Calculated properties

r2SCAN+DMFT at 600 K with a fixed double counting, paramagnetic run on Cr2B (I4/mcm), double counting: fixed, bands: r2scan, kelvin: 600 finished: DMFT gap in the paramagnetic phase = 0.0 eV, ratio of the DMFT effective mass to the band mass = 1.23, Sommerfeld parameter γ per f.u. in dynamical mean-field theory (DMFT) = 6.3 mJ/(mol K²), largest dynamically screened local magnetic moment along a single axis in the paramagnetic phase (DMFT) = 0.15 μ_B, largest instantaneous local magnetic moment along one axis from DMFT = 1.88 μ_B; vs lab value: Cr2B (Fddd): Sommerfeld coefficient = 11.1 mJ/(mol K²) (from 2 to 10 K, from the heat capacity, on a polycrystal); Cr2B (tetragonal, I4/mcm): band gap = 0 eV (metallic, no gap)
r2SCAN+DMFT at 600 K with a fixed double counting, paramagnetic run on ThCr2Si2-type BaPd2As2 (I4/mmm) finished: DMFT gap in the paramagnetic phase = 0.0 eV, ratio of the DMFT effective mass to the band mass = 1.03, Sommerfeld parameter γ per f.u. in dynamical mean-field theory (DMFT) = 5.1 mJ/(mol K²), largest instantaneous local magnetic moment along one axis from DMFT = 0.70 μ_B, largest dynamically screened local magnetic moment along a single axis in the paramagnetic phase (DMFT) = 0.02 μ_B; vs lab value: band gap = 0 eV (a metal, no gap), Sommerfeld coefficient = 6.1 mJ/(mol K²) (by heat capacity, on single crystals)
r2SCAN+DMFT at 600 K with a fixed double counting, paramagnetic run on Al1 N3 Ti4 (No. 194) finished: DMFT gap in the paramagnetic phase = 0.0 eV, ratio of the DMFT effective mass to the band mass = 1.16, Sommerfeld parameter γ per f.u. in dynamical mean-field theory (DMFT) = 2.7 mJ/(mol K²), largest instantaneous local magnetic moment along one axis from DMFT = 1.54 μ_B, largest dynamically screened local magnetic moment along a single axis in the paramagnetic phase (DMFT) = 0.06 μ_B; vs lab value: band gap = 0 eV (a metal, no gap), Sommerfeld coefficient = 8.08 mJ/(mol K²)
PBEsol+DMFT at 600 K with a fixed double counting, paramagnetic run on B20 MnSi (P213) finished: DMFT gap in the paramagnetic phase = 0.0 eV, ratio of the DMFT effective mass to the band mass = 2.10, Sommerfeld parameter γ per f.u. in dynamical mean-field theory (DMFT) = 13.3 mJ/(mol K²), largest instantaneous local magnetic moment along one axis from DMFT = 2.05 μ_B, largest dynamically screened local magnetic moment along a single axis in the paramagnetic phase (DMFT) = 0.80 μ_B; vs lab value: band gap = 0 eV (a metal, no gap), Sommerfeld coefficient = 36 mJ/(mol K²) (from C/T extrapolated to 0 K)
PBEsol+DMFT at 600 K with a fixed double counting, paramagnetic run on CoSi2 (I4/mcm) finished: DMFT gap in the paramagnetic phase = 0.0 eV, ratio of the DMFT effective mass to the band mass = 1.18, Sommerfeld parameter γ per f.u. in dynamical mean-field theory (DMFT) = 2.9 mJ/(mol K²), largest instantaneous local magnetic moment along one axis from DMFT = 1.32 μ_B, largest dynamically screened local magnetic moment along a single axis in the paramagnetic phase (DMFT) = 0.07 μ_B; vs lab value: CoSi2 (Fm-3m): Sommerfeld coefficient = 3.69 mJ/(mol K²) (low-temperature specific heat)
PBEsol+DMFT at 600 K with a fixed double counting, paramagnetic run on C1 Co1 Y1 (No. 131), double counting: fixed, bands: pbesol, kelvin: 600 finished: DMFT gap in the paramagnetic phase = 0.0 eV, ratio of the DMFT effective mass to the band mass = 2.30, Sommerfeld parameter γ per f.u. in dynamical mean-field theory (DMFT) = 21.9 mJ/(mol K²), largest dynamically screened local magnetic moment along a single axis in the paramagnetic phase (DMFT) = 0.70 μ_B, largest instantaneous local magnetic moment along one axis from DMFT = 1.55 μ_B; vs lab value: C1 Co1 Y1 (P42/mmc): band gap = 0 eV (a metal, no gap), Sommerfeld coefficient = 14.01 mJ/(mol K²)
PBEsol+DMFT at 600 K with a fixed double counting, paramagnetic run on B2 Lu1 Ru3 (No. 191), double counting: fixed, kelvin: 600 finished: DMFT gap in the paramagnetic phase = 0.0 eV, ratio of the DMFT effective mass to the band mass = 1.20, Sommerfeld parameter γ per f.u. in dynamical mean-field theory (DMFT) = 9.4 mJ/(mol K²), largest dynamically screened local magnetic moment along a single axis in the paramagnetic phase (DMFT) = 0.10 μ_B, largest instantaneous local magnetic moment along one axis from DMFT = 1.52 μ_B; vs lab value: B2 Lu1 Ru3 (P6/mmm): band gap = 0 eV (a metal, no gap), Sommerfeld coefficient = 15.18 mJ/(mol K²) (from the normal state's specific heat, on a polycrystal)
PBEsol+DMFT at 600 K with a fixed double counting, paramagnetic run on delta-TiH2 (No. 225) finished: DMFT gap in the paramagnetic phase = 0.0 eV, ratio of the DMFT effective mass to the band mass = 1.21, Sommerfeld parameter γ per f.u. in dynamical mean-field theory (DMFT) = 6.3 mJ/(mol K²), largest instantaneous local magnetic moment along one axis from DMFT = 1.65 μ_B, largest dynamically screened local magnetic moment along a single axis in the paramagnetic phase (DMFT) = 0.17 μ_B; vs lab value: band gap = 0 eV (metallic, no gap); TiH2 (phase not stated): Sommerfeld coefficient = 4.5 mJ/(mol K²)